Calculated properties

1. AsAuF6 [R-3m]: DFT-r2SCAN average volume per atom 13 Å3/atom
2. Cl6FeK3Na [P21/m]: r2SCAN+U+rVV10 calculated density 1.54 g cm⁻³, ΔE vs. competing phases 126 meV per atom; vs measured: Cl6FeK3Na (rinneite, R-3c): density = 2.347 g/cm³
3. BaP2Pd2Th [P63/mmc]: DFT-r2SCAN average volume per atom 22 Å3/atom
4. Ba3Bi4F6Te6 [R-3m]: r2SCAN+rVV10 calculated density 6.56 g cm⁻³, ΔE vs. competing phases 38 meV per atom, cohesive energy 4.06 eV per atom
5. RhSi3U2 [P6/mmm]: DFT-r2SCAN average volume per atom 19 Å3/atom
6. AgAl [P63/mmc]: DFT-PBEsol N(E) within ~0.2 eV of EF 0.288 states/eV per atom, mean Fermi speed 9.581 10⁵ m/s, G_VRH 30.55 GPa, Hill-averaged Young's modulus 83.55 GPa, C11 136.8 GPa, C12 97.63 GPa
7. monoclinic zinc metasilicate pyroxene: r2SCAN+rVV10 lowest optical phonon frequency ω_opt(Γ) 105 cm⁻¹, frequency of the highest optical mode at the Γ point (LO–TO splitting included) 1122 cm⁻¹
8. cadmium(II) iodide [Pnma]: r2SCAN+rVV10 average volume per atom 36 Å3/atom; vs measured: CdI2 (P3m1): volume = 35.47 Å³/atom (diffraction)
9. FeCN2 [P63/mmc]: DFT-r2SCAN maximum local moment m_max 3.36 μ_B, net magnetization 0.00 T
10. ClF4Li2Mn [C2/m]: DFT-r2SCAN magnetic moment per atom 0.0 μB per atom
11. AlRh2Y2(11-1) surface [C2/c]: RPBE DFT-RPBE adsorption energy E_ads of N -1.19 eV
12. MoN4Nb3 [Pmm2], uniaxial [010] strain of +1.5%: PET-OMat-S (machine-learned potential) average volume per atom 11 Å3/atom
13. disodium dichromate [C2/m]: DFT-r2SCAN average volume per atom 15 Å3/atom; vs measured: Na2Cr2O7 (P-1): volume = 14.97 Å³/atom (diffraction)
14. CsI4NaSr [Imma]: DFT-r2SCAN average volume per atom 52 Å3/atom
15. Cu2GeLi [Fm-3m]: DFT-PBEsol average volume per atom 12 Å3/atom; vs measured: volume = 12.78 Å³/atom (diffraction)
16. HfLuN [P4/nmm]: DFT-r2SCAN calculated density 12.31 g cm⁻³, cohesive energy 6.49 eV per atom, DOS at the Fermi level 0.48 per eV per atom
17. BaGe2K [Amm2]: a learned potential, which relaxed it where DFT didn't MLIP-optimized volume 31.80 Å3/atom, formation energy after relaxation with a machine-learned potential only -0.390 eV per atom, energy above the hull after geometry optimization with a machine-learning force field alone 62 meV per atom
18. Ba7Co2O10 [Cmce]: DFT-r2SCAN calculated minimum vertical gap between the valence and conduction bands 1.00 eV
19. KMoNbO6 [P1]: an independent-particle absorption spectrum (r2SCAN, shifted to HSE06's gap) birefringence Δn at 589 nm 0.168, real part of the complex refractive index at 589 nm 2.31, calculated optical absorption edge minus bandgap 0.52 eV
20. CaPt [Pm-3m]: DFT-PBE calculated density 9.16 g cm⁻³, ΔE vs. competing phases 40 meV per atom, cohesive energy 4.57 eV per atom, DOS at the Fermi level 0.29 per eV per atom
21. Mo2Ti [I4/mmm]: DFT-r2SCAN average volume per atom 16 Å3/atom
22. cesium auride oxide [R-3]: r2SCAN+rVV10 magnetic moment per atom 0.0 μB per atom
23. C4Lu2RuSc [Immm]: DFT-r2SCAN calculated density 9.10 g cm⁻³, ΔE vs. competing phases 3 meV per atom, cohesive energy 6.69 eV per atom, DOS at the Fermi level 0.35 per eV per atom
24. Cu2Pb6Se9Sn2 [C2/m]: DFT-r2SCAN average volume per atom 27 Å3/atom